Researchers measured HoMn2Si2 (ThCr2Si2 type, I4/mmm, Z = 2, powder, X-ray diffraction) and found that its unit cell volume is 159.3 Å³, or 15.93 Å³ per atom.
When Y3TaO7 (C2221, 44 atoms per cell, diffraction) is measured, the unit cell volume is 579.6 Å³, or 13.17 Å³ per atom.
When TlCoF3 (perovskite, Pm-3m, Z = 1, cubic or pseudocubic perovskite cell) is measured, the unit cell volume is 70.86 Å³, or 14.17 Å³ per atom.
Researchers measured Dy9Sb5O5 (P4/n, Z = 2, 296 K, diffraction) and found that its unit cell volume is 851.7 Å³, or 22.41 Å³ per atom.